First-principles data

We ran r²SCAN+U on RaCuTe₂O₇ [Ama2] and found that its minimum tellurium–oxygen bond distance d_min is 1.87 Å, its minimum copper–oxygen bond distance d_min is 1.95 Å and its minimum radium–oxygen bond distance d_min is 2.82 Å.

When MnFeRh₄Ga₂ [P4/mmm] is calculated with r2SCAN meta-GGA, the d(log moment)/d(log volume) is 0.25 and the bulk modulus (K) is 210 GPa.

We ran r²SCAN+rVV10 on C₃₂H₄₀N₂O₄ [P1] and found that its average Bader volume per C atom is 8.6 Å3, its average Bader volume per H atom is 6.3 Å3, its average Bader volume per O atom is 16.9 Å3 and its average Bader volume per N atom is 13.6 Å3.

We ran DFT (PBEsol) on the (100) surface of Mg₄Ag₃ [I4/mmm] (8.3 Å thick layer) and found that its WF is 3.77 eV.

When In₅Ta₅O₄(CN₂)F₂₀ [P2] (ISPIN = 1) is calculated with HSE06 hybrid DFT, the calculated minimum direct energy gap is 3.73 eV and the density is 4.52 g/cc.

When LiBa₂AlS₄ [P2₁/m] is calculated with r²SCAN+rVV10, the modulus of rigidity is 24.6 GPa, the Young modulus is 63.1 GPa, the Poisson's ratio ν is 0.28, the density is 3.69 g/cc, the bulk modulus (K) is 47.6 GPa and the universal anisotropy index (5G_V/G_R + K_V/K_R − 6) is 1.0.

When CaVF₅ [C2/c] is calculated with r²SCAN+U, the minimum vanadium–fluorine bond distance d_min is 1.89 Å and the minimum calcium–fluorine bond distance d_min is 2.21 Å.

We ran HSE06 hybrid DFT on the Ti_Mg–Vac_O complex in rock-salt MgO (remark: Ti_Mg–v_O(+4) may not be converged) and found that its net spin moment at charge +4 is 0 μ_B.

We ran r²SCAN-L on Hf₂Se₃Te [Cm] (at 4 gigapascals) and found that its mean density of states in a window of roughly ±0.2 eV centred on E_F is 0.068 states/eV per atom.

When FeGeSbO₆ [P4₂nm] is calculated with r²SCAN+U, the bulk elastic modulus is 223 GPa.

When AgTa₃S₆ [P6₃/mcm] is calculated with r2SCAN meta-GGA, the modulus of rigidity is 29.5 GPa, the Young modulus is 77.0 GPa, the Poisson's ratio ν is 0.30, the density is 7.06 g/cc, the bulk modulus (K) is 54.1 GPa and the universal anisotropy index (5G_V/G_R + K_V/K_R − 6) is 5.9.

When Lu₆FeSb₂ [P-62m] is calculated with r2SCAN meta-GGA, the EFG V_zz (Fe) is 0.59 ×10²¹ V/m², the EFG asymmetry (Fe) is 0.00, the EFG V_zz (Sb) is -2.05 ×10²¹ V/m², the EFG asymmetry (Sb) is 0.00, the Sb NQCC (absolute value) is 26.9 MHz and the highest Sb NQR frequency is 8.07 MHz.

We ran r2SCAN meta-GGA on orthorhombic Cu₃Ge (300 K) and found that its median mean free path (MFP) of heat-conducting phonons is 6.3 nm, its median velocity of the phonons responsible for heat conduction is 2.0 km/s and its median phonon scattering time for heat-carrying modes is 2.9 ps.

When Ag3Ga2 [Pnma] is calculated with r2SCAN meta-GGA, the enthalpy of formation is 0.06 eV atom⁻¹.

We ran r2SCAN meta-GGA on MgMn2Se3 [Immm] and found that its electron effective mass m_n* (density of states) is 1.1 mₑ, its electron effective density of states (Nc) at room temperature is 2.9e+19 cm^-3, its energy separation to the next conduction band of the same spin is 0.26 eV, its hole effective mass m_h* is 0.59 mₑ, its m_h* (DOS) is 1.4 mₑ and its N_v at room temperature is 4.3e+19 cm^-3.

We ran r2SCAN meta-GGA on MnPd2In [Fm-3m] and found that its a-axis length is 6.376 Å, its density is 9.803 g/cc, its mean nearest-neighbour distance is 2.761 Å and its minimum interatomic distance is 2.761 Å. Measurements on it find a = 6.373 Å (polycrystal, X-ray diffraction).

When Ga2UO6 [P-31m] is calculated with Boltzmann equation in r²SCAN+U, the relative contribution of phonon coherences to the lattice thermal conductivity at room temperature (BTE, r2SCAN+U) is 4.40 %, the κ_L,max/κ_L,min at room temperature from the r²SCAN+U phonon BTE is 1.10, the κ_lat along the lowest-conductivity axis (T = 300 K, BTE, r²SCAN+U) is 12.83 W m⁻¹ K⁻¹, the average phonon linewidth-to-frequency ratio at room temperature from the Boltzmann transport equation with r2SCAN+U is 2.04 %, the directionally averaged κ_L at room temperature (BTE, r2SCAN+U) is 13.27 W m⁻¹ K⁻¹ and the r2SCAN+U direction-averaged lattice thermal conductivity κ_L for 20 nm grains at room temperature is 4.96 W m⁻¹ K⁻¹.

When an As_Sb center in Al₂SbAs [I-42d] (at the chemical potential limit most favorable to the defect) is calculated with r²SCAN+rVV10 with HSE06 band edges, the E_f(q = 0, E_F = E_VBM) is 0.02 eV.

We ran a learned potential on amorphous Ge₁₉Si₁₅Se₆₆ and found that its density is 3.548 g/cc, its atomic density is 30.468 atoms/nm³ and its average coordination is 2.665.

When Sc₄Bi₃Te [Cmmm] is calculated with r²SCAN+rVV10, the rms vibrational amplitude of Te in the a direction at 298 K is 0.091 Å, the rms displacement u_rms of Te along [010] at T = 298 K is 0.091 Å and the Te c-axis RMS displacement at 298 K is 0.091 Å.

When LiSrLuS₃ [C2/m] is calculated with r2SCAN meta-GGA, the B/G is 1.54, the longitudinal wave speed c_L is 4.95 km/s, the shear-wave speed c_s is 2.92 km/s, the average sound velocity is 3.24 km/s, the T_D is 345 K and the minimum lattice thermal conductivity is 0.77 W m⁻¹ K⁻¹.

When the (101) surface of La2Sb [P4/nmm] (4.1 Å film) is calculated with HSE03 (remark: doubtful: it includes the strain energy of another functional's geometry), the E_surf is 0.94 J/m².

We ran HSE06 hybrid DFT on a C_As center in Ga₈SbAs₇ [F-43m] (24g site at (0.0, 0.25, 0.25)) and found that its acceptor ionization energy (0/-1) is 0.03 eV and its (0/-1) CTL below the CBM is 0.89 eV.

When Er2TeS2 [Immm] is calculated with HSE06+D3, the enthalpy of formation is -2.10 eV atom⁻¹.

When MgZr₂Al₂ [P4/mbm] is calculated with r2SCAN meta-GGA (remark: metallic, and in good metals electrons carry most of the heat), the B/G is 1.44, the longitudinal wave speed c_L is 6.53 km/s, the shear-wave speed c_s is 3.92 km/s, the average sound velocity is 4.33 km/s, the T_D is 474 K and the minimum lattice thermal conductivity is 1.1 W m⁻¹ K⁻¹.

When Cu₂Ga₂SeS₃ [C2] is calculated with r2SCAN meta-GGA, the avg. on-site spring constant k of Cu is 65 N/m, the avg. on-site spring constant k of Ga is 169 N/m, the avg. on-site spring constant k of Se is 158 N/m and the avg. on-site spring constant k of S is 163 N/m.

When Sr₃Pr₂UP₆ [C2/m] is calculated with r²SCAN+rVV10, the minimum uranium–phosphorus bond distance d_min is 2.70 Å, the minimum praseodymium–phosphorus bond distance d_min is 2.95 Å and the minimum strontium–phosphorus bond distance d_min is 3.04 Å.

We ran r²SCAN+rVV10 on C₈H₁₆MnN₆O₈ [P2₁/c] and found that its occupation n_2p per N atom is 3.8, its centre of gravity of the occupied N 2p states with respect to the top of the valence band is -5.28 eV, its occupation n_1s per H atom is 0.4 and its centre of gravity of the occupied H 1s states with respect to the top of the valence band is -8.74 eV.

When MnH₂ [I4/mmm] is calculated with DFT-LDA (remark: not the ground state), the atomic volume is 5.1 Å³ per atom.

When C₁₀H₁₂N₂O₄Zn [P2/c] is calculated with r²SCAN+rVV10, the minimum nitrogen–hydrogen bond distance d_min is 1.02 Å, the minimum hydrogen–carbon bond distance d_min is 1.08 Å, the minimum carbon–oxygen bond distance d_min is 1.25 Å, the nearest-neighbour C–C distance is 1.38 Å and the minimum zinc–oxygen bond distance d_min is 1.95 Å.

We ran BEEF-vdW on SrAg₂O₂ [I4₁/amd] and found that its enthalpy of formation is -1.23 eV atom⁻¹.

When Zr₆RhGa₂ [P-62m] is calculated with r2SCAN meta-GGA, the EFG V_zz (Rh) is 18.3 ×10²¹ V/m², the EFG asymmetry (Rh) is 0.00, the EFG V_zz (Ga) is 9.91 ×10²¹ V/m², the EFG asymmetry (Ga) is 0.00, the Ga NQCC (absolute value) is 41.0 MHz and the highest Ga NQR frequency is 20.5 MHz.